r2SCAN+rVV10 run on P3Y4 in R-3m finished: imaginary dielectric function ε2 (interband only) at 3 eV = 8.8, imaginary dielectric function ε2 (interband only) at 5 eV = 7.1
r2SCAN run on NiSn3Sr in Pmn2_1 finished: volume = 25 Å³ per atom [measured: NiSn3Sr (I4mm): volume = 24.44 Å³/atom (diffraction)]